Calculations on ordered Ga0.5Al1.5O3 [R-3, no. 148] with r2SCAN yield an electron effective mass m* of 0.40 mₑ.
Calculations on barium copper uranium oxide (Ba2CuUO6) [I4/m, no. 87] with r2SCAN yield a net magnetization of 0.00 μB/atom.
With r2SCAN+rVV10, we obtain for Rb(NH3)2Cl [Ibam, no. 72] a rubidium 4p occupation number per atom of 6.0, a centre of gravity of the occupied Rb 4p states with respect to the top of the valence band of -9.01 eV, a nitrogen 2p occupation number per atom of 4.4, a centre of gravity of the occupied N 2p states with respect to the top of the valence band of -3.58 eV, a hydrogen 1s occupation number per atom of 0.5 and a centre of gravity of the occupied H 1s states with respect to the top of the valence band of -5.47 eV.
With r2SCAN+rVV10, we obtain for NaBr·H2O [Pmma, no. 51] a formation energy of -1.35 eV per atom.
Calculations on AlBN2 [P-4m2, no. 115] with LDA yield an atomic volume of 7.9 A^3/atom.
Calculations on scandium cobalt germanide (ScCo6Ge4) [P-6m2, no. 187] with r2SCAN yield a ρλ along the worst axis of 43.8 ×10⁻¹⁶ Ω m².
Calculations on a missing Ca atom (v_Ca) in ordered Sr0.5Ca0.5Se [P4/nmm, no. 129] with r2SCAN+rVV10 with HSE06 band edges yield a number of singly occupied orbitals in the +2 charge state of 0.00, a number of singly occupied orbitals in the -1 charge state of 1 and a number of singly occupied orbitals in the -2 charge state of 0.00.
Calculations on uranium molybdenum oxide (UMoO6) [P2_1/c, no. 14] with r2SCAN yield an E_hull of 0.0 meV/atom, an E_coh of 6.20 eV per atom, a mass per unit volume of 5.37 g/cm³ and a ΔHf (incl. SOC) of -2.696 eV per atom. Experiment gives UMoO6 (P21/c) a formation enthalpy of -1972 kJ/mol (at 298 K, by scanning calorimetry of its decomposition).
With r2SCAN+rVV10, we obtain for niobium vanadium selenide (Nb2VSe6) [P-1, no. 2] a shear modulus of 18.9 GPa, a Young's modulus (Y) of 46.9 GPa, a Poisson ratio of 0.24, a mass per unit volume of 5.75 g/cm³, a bulk modulus B of 27.9 GPa and a universal anisotropic index of 4.9.
Calculations on lanthanum copper silicide (La3Cu2Si3) [Cmcm, no. 63] with r2SCAN yield a ratio of absorption cross-section to particle volume for a small sphere suspended in water at wavelengths of 400 to 700 nm of 16 μm²/μm³ and a ratio of absorption cross-section to particle volume for a small sphere suspended in water at wavelengths of 700 to 1350 nm of 5.8 μm²/μm³.
Calculations on the Fe-Nb-Sn compound Fe2NbSn [Fm-3m, no. 225] with r2SCAN yield an average Bader volume per Fe atom of 13.3 Å³, an average Bader volume per Nb atom of 14.7 Å³ and an average Bader volume per Sn atom of 18.2 Å³.
With r2SCAN+rVV10, we obtain for TiGeTe6 [C2/m, no. 12] an electron effective mass me* along the b direction of 0.20 mₑ, an electron mass 7° off the c-axis of 0.23 mₑ and a me* at 7° from the (100) plane normal of 1.1 mₑ.
Calculations on bismuth tin sulfide (Bi2SnS4) [C2/m, no. 12] with r2SCAN+rVV10 yield an atomic volume of 27.2 A^3/atom.
With r2SCAN, we obtain for lanthanum cobalt arsenide (La2Co3As4) [P-4m2, no. 115] a N(EF) of 0.41 per eV per atom.
Calculations on cesium aluminum antimonide (Cs6AlSb3) [P2_1/m, no. 11] with r2SCAN+rVV10 yield a second-order elastic constant C44 of 9.1 GPa, a second-order elastic constant C55 of 11.6 GPa, a second-order elastic constant C66 of 7.2 GPa, a second-order elastic constant C15 of -2.1 GPa, a second-order elastic constant C25 of 0.9 GPa and a second-order elastic constant C35 of 0.2 GPa.
Calculations on CdBrCl [R3m, no. 160] with r2SCAN+rVV10 yield a shortest Cd–Cl bond length of 2.66 Å and a shortest Cd–Br bond length of 2.76 Å.
With r2SCAN+rVV10, we obtain for R-3m HgIn(01-12) on Pnma Pt3Ge2(101) a work of separation (WoS) of 1.72 J/m², a minimum interfacial distance of 2.65 Å and a work function difference (film minus the substrate) of -1.16 eV.
With r2SCAN+rVV10 shifted to the HSE06 gap, we obtain for RbNaIn2Br4 [P2/m] a long-wavelength index of refraction of 1.98, a high-frequency dielectric constant of 3.92, a refractive index n (λ = 589 nm) of 2.07, a long-wavelength Δn of 0.024, a 589 nm birefringence of 0.030 and an Abbe value of 14.
With r2SCAN, we obtain for BaPbSi2O6 [Cmcm, no. 63] a highest longitudinal-optic (LO) polar mode frequency of 1160 cm⁻¹.
Calculations on Te2O5(001) on PbS(110) with r2SCAN+rVV10 yield a work of separation (WoS) of 0.596 J/m² and a minimum interfacial distance of 2.33 Å.
With r2SCAN+rVV10, we obtain for magnesium tin antimonide (MgSn2Sb2) [Cmc2_1, no. 36] a second-order elastic constant C44 of 7.6 GPa, a second-order elastic constant C55 of 21.6 GPa and a second-order elastic constant C66 of 26.5 GPa.
Calculations on C10H9N3O2 [P2_1, no. 4] with r2SCAN+rVV10 yield an electron effective mass m* of 6.10 mₑ.
Calculations on calcium manganese titanium oxide (Ca2MnTiO6) [P2_1/c, no. 14] with r2SCAN+U yield an rms displacement of Ca along the a axis at 298 K of 0.078 Å, a root-mean-square displacement of calcium atoms along b at 298 K of 0.081 Å, a r.m.s. amplitude of thermal vibration of Ca along the c-axis at T = 298 K of 0.078 Å, an rms displacement of Mn along the a axis at 298 K of 0.051 Å, a root-mean-square displacement of manganese atoms along b at 298 K of 0.051 Å and a r.m.s. amplitude of thermal vibration of Mn along the c-axis at T = 298 K of 0.050 Å.
With r2SCAN, we obtain for theta-TaN a total solar absorptance of an opaque surface of 60 %, a VLT (10 nm film) of 32 %, a width of the hyperbolic frequency range of 0.00 eV and a mean imaginary part of the interband dielectric function from 800 to 2500 nm of 6.3.